Crystal & Space group & Case & observed & Functional & Remark & Result \\
\hline
Fr₂CuMoCl₆ & Fm3̄m & - & - & r2SCAN+U+rVV10 & - & formation enthalpy -1.57 eV per atom \\
RbAg₂TcCl₈ & P1̄ & - & - & r2SCAN+rVV10 & - & atomic volume 24.9 Å³/atom \\
Zr₅Al₄ & P6₃/mcm & - & formation enthalpy -468 kJ/mol (Knudsen effusion) & DFT (r2SCAN) & - & formation enthalpy -0.46 eV per atom \\
La₄As₂O₃S₆(100) & Iba2 & terminated by As (out of AsS) over S, S, S (out of AsS) and La, from the bulk band edges & - & DFT (r2SCAN) & - & surface ionization potential 5.13 eV \\
Fm-3m SrF2(111) on Pnma MoO3(100) & - & - & - & r2SCAN+rVV10 with HSE06 band edges & - & valence band offset (SrF₂ relative to MoO₃) 0.115 eV; conduction band offset (SrF₂ relative to MoO₃) 5.98 eV \\
Ba₉Ca₁₇MnO₂₇ & P3m1 & - & - & r2SCAN0 & - & calculated energy gap 4.12 eV \\
Y4Mg5Zr & P4/mmm & - & - & DFT (r2SCAN) & - & electric field gradient (EFG) Vzz at zirconium nuclei 2.21 ×10²¹ V/m²; electric field gradient asymmetry η at the zirconium nucleus 0.98; magnitude of CQ(Zr) 9.40 MHz; highest ν_NQR(Zr) 2.50 MHz \\
Ge2SnS2Te & P3m1 & - & - & DFT (r2SCAN) & - & lowest optical phonon frequency at Γ (imaginary shown as negative) 47.20 cm-1 \\
HoAl & Pbcm & - & - & DFT (r2SCAN) & - & L* 79; CIELAB a* 1; color parameter b* 4; metric chroma C*ab 4 \\
tetragonal stannous oxide & - & substitutional indium impurity at the tin site (In_Sn) & - & r2SCAN+rVV10 with HSE06 band edges & - & (0/1−) level relative to the valence band maximum 0.11 eV; (0/1−) level's depth below the conduction band minimum 0.16 eV \\
Pr₂SiO₄(CN₂) & P1̄ & - & - & DFT (r2SCAN) & - & C24 27.1 GPa; C25 14.6 GPa; C26 19.6 GPa; C34 24.4 GPa; C35 14.9 GPa; C36 -10.6 GPa \\
Cu2HgSiS4 & Pmn21 & - & - & DFT (r2SCAN) & signs depend on the cell's orientation & ionic contribution to the clamped EO tensor element r33 1.66 pm/V; ionic contribution to the clamped EO tensor element r51 -1.75 pm/V; ionic contribution to the clamped EO tensor element r13 -0.95 pm/V; ionic contribution to the clamped EO tensor element r23 -1.54 pm/V; ionic contribution to the clamped EO tensor element r42 -1.25 pm/V \\
BeZnS₂ & P4̄m2 & +3% uniaxial strain along [001], other dimensions held & - & hybrid DFT (HSE06) & - & calculated minimum direct band gap 4.297 eV \\
CeIn₃ & Pm3̄m & - & ordered moment 0.65 μB (AuCu3 type, for Ce) & PBE+D3 & - & m_spin(Ce) 0.72 μB \\
CrTe₂I & C2/m & - & - & r2SCAN+rVV10 & - & total magnetic moment per atom 0.00 μB per atom \\
LaC₂ (lanthanum carbide) & Fm3̄m & on the lattice of LaN2 & - & DFT-PBEsol & - & DOS within ~0.2 eV of EF 0.862 states/eV per atom; Fermi velocity averaged over the Fermi surface 5.166 10⁵ m/s \\
Ca₂CuIrO₆ & P1̄ & - & - & DFT (r2SCAN) & - & energy above hull (E_hull) 56 meV per atom; E_coh per atom 5.02 eV per atom; calculated density 6.17 g cm⁻³; formation enthalpy with spin-orbit coupling -1.808 eV per atom \\
ZnTe & P63mc & Zn vacancy, site 2b at 1/3 2/3 0.12 & - & r2SCAN+rVV10 with HSE06 band edges & further charges may be stable & (1−/2−) level relative to the valence band maximum 0.76 eV; (1−/2−) level's depth below the conduction band minimum 1.56 eV \\
Sr2Pt4AgSn3 & P-4m2 & - & - & DFT (r2SCAN) & - & ε″ (interband, 0.5 eV) 71; ε″ (interband, 0.75 eV) 40; ε″ (interband, 1 eV) 26; ε″ (interband, 1.25 eV) 19; ε″ (interband, 1.5 eV) 19; ε″ (interband, 2 eV) 9.7 \\
VNiRh₂ & R3̄m & - & - & DFT (r2SCAN) & - & free-carrier plasma frequency 3.54 eV; Fermi velocity vF (rms) 3.02 ×10⁵ m/s; interconnect figure of merit ρλ 13.6 ×10⁻¹⁶ Ω m²; minimum unscreened plasma frequency 3.41 eV; highest plasma frequency ωp in any direction 3.60 eV; ρ × λ (best axis) 12.3 ×10⁻¹⁶ Ω m² \\
SrAg2Zn & Pnma & - & - & DFT (r2SCAN) & elastically unstable & calculated density 6.85 g cm⁻³ \\
ScHfN₂ & P4/mmm & - & - & DFT (r2SCAN) & - & real part of the dielectric constant at a wavelength of 633 nm -5.9; imaginary part of the dielectric function at 633 nm 0.92 \\
CaIn2SnO6 & R3 & - & - & DFT (LDA) & - & harmonic average of the effective mass of holes over crystal directions 2.979 m₀ \\
TiPt₂ & Immm & - & - & DFT (r2SCAN) & metallic, and in good metals electrons carry most of the heat & Pugh's ductility index (B/G) 2.88; longitudinal speed of sound 4.64 km/s; transverse wave speed cT 2.26 km/s; average speed of sound 2.54 km/s; Debye temperature 305 K; amorphous limit of the lattice thermal conductivity 0.83 W m⁻¹ K⁻¹ \\
PtTe₂ (platinum ditelluride) & R3̄m & - & - & r2SCAN+rVV10 & - & Pt-5d N(EF) per eV per Pt atom 0.15; Te-5s N(EF) per eV per Te atom 0.007; Te-5p N(EF) per eV per Te atom 0.26 \\
Fm-3m Pt(100) on P4/nmm AcOBr(001) & - & - & - & r2SCAN+rVV10 & this method failed a lab check: work of separation & interface separation energy 0.689 J/m^2 \\
V4C2AsS & P-6m2 & - & - & DFT (r2SCAN) & - & N(EF) 0.57 per eV per atom \\
Sr₃Lu₄O₉ & R3 & - & - & DFT (r2SCAN) & signs depend on the cell's orientation & electronic contribution to the Pockels coefficient r33 -0.16 pm/V; electronic contribution to the Pockels coefficient r11 0.57 pm/V; electronic contribution to the Pockels coefficient r13 -0.04 pm/V; electronic contribution to the Pockels coefficient r51 -0.04 pm/V; electronic contribution to the Pockels coefficient r22 0.08 pm/V; electronic contribution to the Pockels coefficient r41 0.00 pm/V \\
I4/mmm BaO₂(001)/I4/mmm Ba₄As₂O(001), fit 2 & - & - & - & r2SCAN+rVV10 with HSE06 band edges & - & valence band offset (BaO₂ relative to Ba₄As₂O) -2.20 eV; conduction band offset (BaO₂ relative to Ba₄As₂O) 0.520 eV \\
ordered Cs₂AuBr₀.₇₅Cl₀.₂₅ & R3̄m & - & - & r2SCAN+rVV10 & - & occupation n_5p per Cs atom 6.0; Cs 5p-band center vs. VBM (occupied states) -7.37 eV; occupation n_5d per Au atom 10; Au 5d-band center vs. VBM (occupied states) -1.12 eV; occupation n_4p per Br atom 5.8; Br 4p-band center vs. VBM (occupied states) -1.46 eV \\
L10 NiFe & P4/mmm & - & Fe0.5Ni0.5 (alloy, Fm-3m): saturation moment per atom 1.69 μB (experimental value quoted from Swartzendruber et al.) & DFT-PBEsol & not the ground state & total magnetic moment per atom 0.00 μB per atom \\
Tb₄Si₃S₁₂ & P2₁/c & - & - & DFT (r2SCAN) & - & NN Si–S separation 2.07 Å; NN Tb–S separation 2.71 Å \\